zinc-blende CdTe (space group F-43m), +0.5% biaxial strain in the (001) plane; PBEsol on HSE06 bands with spin–orbit coupling; directionally averaged electron mobility at 300 K 1292 cm² V⁻¹ s⁻¹; average in-plane electron mobility at 300 K (strain plane) 1290 cm² V⁻¹ s⁻¹; electron mobility perpendicular to the strained plane at 300 K 1295 cm² V⁻¹ s⁻¹; isotropically averaged hole mobility (T = 300 K) 101.8 cm² V⁻¹ s⁻¹; mean mobility of holes parallel to the strained plane at 300 K 97.58 cm² V⁻¹ s⁻¹; hole mobility μ⊥ at 300 K (perpendicular to the strain plane) 110.1 cm² V⁻¹ s⁻¹ [measured: unstrained CdTe (F-43m): hole mobility = 100 cm²/(V s) (295 K); unstrained CdTe (zincblende, F-43m): electron mobility = 1050 cm²/(V s) (300 K, high purity)]
zinc-blende ZnS (space group F-43m, #216), [110] axis strained uniaxially by +1%; PBEsol on HSE06 bands with spin–orbit coupling; directionally averaged electron mobility at 300 K 459.3 cm² V⁻¹ s⁻¹; electron mobility along the stress direction at 300 K 468.8 cm² V⁻¹ s⁻¹; mean transverse electron mobility (⊥ to the loading axis, 300 K) 454.6 cm² V⁻¹ s⁻¹; isotropically averaged hole mobility (T = 300 K) 49.56 cm² V⁻¹ s⁻¹; longitudinal hole mobility μh (along the stress, T = 300 K) 36.84 cm² V⁻¹ s⁻¹; mean hole mobility transverse to the applied stress at 300 K 55.92 cm² V⁻¹ s⁻¹ [measured: unstrained ZnS (sphalerite, F-43m): electron mobility = 180 cm²/(V s) (298 K); unstrained ZnS (β, zincblende, F-43m): hole mobility = 10 cm²/(V s)]
tetragonal BInN2 (space group P-4m2, #115), (110) in-plane biaxial strain of -0.5%; PBEsol on HSE06 bands with spin–orbit coupling; directionally averaged electron mobility at 300 K 677.4 cm² V⁻¹ s⁻¹; average in-plane electron mobility at 300 K (strain plane) 676.9 cm² V⁻¹ s⁻¹; electron mobility perpendicular to the strained plane at 300 K 678.3 cm² V⁻¹ s⁻¹; isotropically averaged hole mobility (T = 300 K) 101.1 cm² V⁻¹ s⁻¹; mean mobility of holes parallel to the strained plane at 300 K 106.1 cm² V⁻¹ s⁻¹; hole mobility μ⊥ at 300 K (perpendicular to the strain plane) 91.09 cm² V⁻¹ s⁻¹
gallium monoarsenide, external pressure of 3 GPa; PBEsol on HSE06 bands with spin–orbit coupling; directionally averaged electron mobility at 300 K 7336 cm² V⁻¹ s⁻¹; isotropically averaged hole mobility (T = 300 K) 465.1 cm² V⁻¹ s⁻¹ [measured: GaAs (zinc blende, F-43m) at ambient pressure: electron mobility = 0.85 m²/(V s) (298 K); GaAs (zincblende, F-43m) at ambient pressure: hole mobility = 400 cm²/(V s) (300 K, pure)]
antifluorite dirubidium selenide, external pressure of 2 GPa; PBEsol on HSE06 bands with spin–orbit coupling; directionally averaged electron mobility at 300 K 72.70 cm² V⁻¹ s⁻¹
GaInP2 (space group P3m1); PBEsol on HSE06 bands with spin–orbit coupling; directionally averaged electron mobility at 300 K 1903 cm² V⁻¹ s⁻¹; 300 K electron mobility parallel to the basal plane 2105 cm² V⁻¹ s⁻¹; mobility of electrons parallel to the c axis at T = 300 K 1498 cm² V⁻¹ s⁻¹; isotropically averaged hole mobility (T = 300 K) 170.7 cm² V⁻¹ s⁻¹; out-of-plane (c-axis) hole mobility at 300 K 109.9 cm² V⁻¹ s⁻¹ [measured: Ga0.5In0.5P (alloy, F-43m): electron mobility = 3000 cm²/(V s) (2e+15 carriers per cm³, 300 K, n-type, undoped), electron mobility = 3000 cm²/(V s) (2e+15 carriers per cm³, 300 K, undoped, n-type), hole mobility = 40 cm²/(V s) (1e+18 carriers per cm³, 300 K, p-type, Zn-doped)]
tetragonal AlGa2N3 (space group I-4m2, #119); PBEsol on HSE06 bands with spin–orbit coupling; directionally averaged electron mobility at 300 K 1218 cm² V⁻¹ s⁻¹; 300 K electron mobility parallel to the basal plane 1212 cm² V⁻¹ s⁻¹; mobility of electrons parallel to the c axis at T = 300 K 1230 cm² V⁻¹ s⁻¹; isotropically averaged hole mobility (T = 300 K) 68.96 cm² V⁻¹ s⁻¹; basal-plane hole mobility at 300 K 72.74 cm² V⁻¹ s⁻¹; out-of-plane (c-axis) hole mobility at 300 K 61.40 cm² V⁻¹ s⁻¹
TiSiC2 (space group P-4m2); PBEsol on HSE06 bands with spin–orbit coupling; directionally averaged electron mobility at 300 K 235.9 cm² V⁻¹ s⁻¹; 300 K electron mobility parallel to the basal plane 290.0 cm² V⁻¹ s⁻¹; mobility of electrons parallel to the c axis at T = 300 K 127.8 cm² V⁻¹ s⁻¹; average in-plane electron mobility at 300 K (strain plane) 208.9 cm² V⁻¹ s⁻¹; electron mobility perpendicular to the strained plane at 300 K 290.0 cm² V⁻¹ s⁻¹; isotropically averaged hole mobility (T = 300 K) 241.4 cm² V⁻¹ s⁻¹
trigonal AlN2Y (space group P3m1, #156), (0001) in-plane biaxial strain of +1%; PBEsol on HSE06 bands with spin–orbit coupling; directionally averaged electron mobility at 300 K 346.5 cm² V⁻¹ s⁻¹; average in-plane electron mobility at 300 K (strain plane) 395.0 cm² V⁻¹ s⁻¹; electron mobility perpendicular to the strained plane at 300 K 249.6 cm² V⁻¹ s⁻¹
magnesium monoxide; PBEsol on HSE06 bands with spin–orbit coupling; directionally averaged electron mobility at 300 K 291.6 cm² V⁻¹ s⁻¹; average in-plane electron mobility at 300 K (strain plane) 291.6 cm² V⁻¹ s⁻¹; electron mobility perpendicular to the strained plane at 300 K 291.6 cm² V⁻¹ s⁻¹ [measured: electron mobility = 10 cm²/(V s)]
aluminium antimonide, [001] axis strained uniaxially by -1.5%; PBEsol on HSE06 bands with spin–orbit coupling; directionally averaged electron mobility at 300 K 537.1 cm² V⁻¹ s⁻¹; electron mobility along the stress direction at 300 K 164.7 cm² V⁻¹ s⁻¹; mean transverse electron mobility (⊥ to the loading axis, 300 K) 723.3 cm² V⁻¹ s⁻¹; isotropically averaged hole mobility (T = 300 K) 736.4 cm² V⁻¹ s⁻¹; longitudinal hole mobility μh (along the stress, T = 300 K) 930.1 cm² V⁻¹ s⁻¹; mean hole mobility transverse to the applied stress at 300 K 639.5 cm² V⁻¹ s⁻¹ [measured: unstrained AlSb (ZnS type, F-43m): electron mobility = 200 cm²/(V s); unstrained AlSb (zincblende, F-43m): hole mobility = 400 cm²/(V s) (300 K)]
zinc-blende AlAs (space group F-43m), -3% uniaxial strain along [110]; PBEsol on HSE06 bands with spin–orbit coupling; directionally averaged electron mobility at 300 K 526.0 cm² V⁻¹ s⁻¹; electron mobility along the stress direction at 300 K 455.4 cm² V⁻¹ s⁻¹; mean transverse electron mobility (⊥ to the loading axis, 300 K) 561.3 cm² V⁻¹ s⁻¹; isotropically averaged hole mobility (T = 300 K) 358.3 cm² V⁻¹ s⁻¹; longitudinal hole mobility μh (along the stress, T = 300 K) 763.4 cm² V⁻¹ s⁻¹; mean hole mobility transverse to the applied stress at 300 K 155.7 cm² V⁻¹ s⁻¹ [measured: unstrained AlAs (zincblende, F-43m): electron mobility = 280 cm²/(V s) (300 K), hole mobility = 200 cm²/(V s) (300 K, intrinsic)]
zinc-blende GaP (space group F-43m); PBEsol on HSE06 bands with spin–orbit coupling; directionally averaged electron mobility at 300 K 278.7 cm² V⁻¹ s⁻¹; isotropically averaged hole mobility (T = 300 K) 239.3 cm² V⁻¹ s⁻¹ [measured: electron mobility = 160 cm²/(V s) (zincblende, 300 K, drift mobility), hole mobility = 150 cm²/(V s) (zincblende, 300 K)]
trigonal GaGeHSr (space group P3m1, #156); PBEsol on HSE06 bands with spin–orbit coupling; directionally averaged electron mobility at 300 K 219.4 cm² V⁻¹ s⁻¹; 300 K electron mobility parallel to the basal plane 294.9 cm² V⁻¹ s⁻¹; mobility of electrons parallel to the c axis at T = 300 K 68.49 cm² V⁻¹ s⁻¹; isotropically averaged hole mobility (T = 300 K) 357.7 cm² V⁻¹ s⁻¹; basal-plane hole mobility at 300 K 430.9 cm² V⁻¹ s⁻¹; out-of-plane (c-axis) hole mobility at 300 K 211.3 cm² V⁻¹ s⁻¹